First-principles data

Within DFT-r2SCAN, TlLa2VMo2O12 (P-1) is found to have a bulk modulus K of 59 GPa.
Y3Fe4Ge2Si4 (Cmmm) was studied in DFT-r2SCAN, where its bulk modulus K equals 101 GPa.
Co3NiFe4 (Im-3m) was studied in DFT-PBEsol, where its bulk modulus K equals 212 GPa.
Pb2Sn2TeS3 (P4/mmm) was studied in DFT-PBEsol, where its bulk modulus K equals 57 GPa.
Within DFT-r2SCAN, SrCa2Sb2 (P-3m1) is found to have a bulk modulus K of 33 GPa.
Within DFT-r2SCAN, calcium subnitride (R-3m) is found to have a bulk modulus K of 37 GPa. As measured, Ca2N (R-3m) has a bulk modulus of 45 GPa (synchrotron powder XRD in a diamond-anvil cell at room temperature).
Mg3PN (Pnma) was studied in DFT-r2SCAN, where its bulk modulus K equals 96 GPa.
WRh (P4/mmm) was studied in DFT-r2SCAN, where its bulk modulus K equals 318 GPa.
Ca4CrRhV2O12 (P-1) was studied in r²SCAN+U, where its bulk modulus K equals 194 GPa.
PtGeTe (P2_13) was studied in DFT-r2SCAN, where its bulk modulus K equals 121 GPa.
Ti2Pt9Ga (P4/mmm) was studied in DFT-r2SCAN, where its bulk modulus K equals 250 GPa.
Within MACE-MPA-0 (machine-learned potential), W4Nb3 (R3m) is found to have a bulk modulus K of 292 GPa.
Within r²SCAN+rVV10, Ca3GeTe4 (R3m) is found to have a bulk modulus K of 37 GPa.
Within PET-MAD-S 1.6 (machine-learned potential), TiTaRe2Mo4 (R-3m) is found to have a bulk modulus K of 197 GPa.
Within r²SCAN+rVV10, CAs2O5 (P1) is found to have a bulk modulus K of 30 GPa.
Within DFT-r2SCAN, filled skutterudite CeFe4As12 is found to have a bulk modulus K of 126 GPa.
Within DFT-r2SCAN, Ca3Au4Al4 (I-43m) is found to have a bulk modulus K of 76 GPa.
Within DFT-r2SCAN, fcc elemental lead is found to have a bulk modulus K of 44 GPa. Experiment gives it a bulk modulus of 41 GPa (approximate).
Within DFT-r2SCAN, Sr8Fe3N8 (C2/m) is found to have a bulk modulus K of 66 GPa.
Within PET-MAD-S 1.6+D3(BJ) (machine-learned potential), ordered Zr0.75Ti0.25F2 (R3m) is found to have a bulk modulus K of 32 GPa.
Within r²SCAN+rVV10, Ca6In2NS (Fm-3m) is found to have a bulk modulus K of 46 GPa.
holmium vanadate (P4/nbm) was studied in DFT-r2SCAN, where its bulk modulus K equals 162 GPa. Experiment gives HoVO4 (I41/amd) a bulk modulus of 143 GPa (powder, high-pressure X-ray diffraction in argon).
Ba2Zn3Al5 (Ibam) was studied in DFT-r2SCAN, where its bulk modulus K equals 54 GPa.
La2Rh4InSb3 (P-4m2) was studied in DFT-r2SCAN, where its bulk modulus K equals 121 GPa.
CaHfNi2Sb2 (I-42d) was studied in DFT-r2SCAN, where its bulk modulus K equals 98 GPa.
Ba2ThMg2Bi4 (C2/m) was studied in r²SCAN+rVV10, where its bulk modulus K equals 40 GPa.
Within DFT-HSE06, Ni5Sn2 (P4/mmm) is found to have a bulk modulus K of 155 GPa.
Li4BeF6 (Cc) was studied in DFT-r2SCAN, where its bulk modulus K equals 39 GPa.
Within r²SCAN+U, FeVF6 (R-3) is found to have a bulk modulus K of 30 GPa.
Within DFT-r2SCAN, ScTiCu4ZnAl (P4/mmm) is found to have a bulk modulus K of 129 GPa.
CaNi3(P2O7)2 (P2_1/c) was studied in r²SCAN+U, where its bulk modulus K equals 110 GPa.
Within DFT-r2SCAN, ThTaN3 (Pnma) is found to have a bulk modulus K of 258 GPa.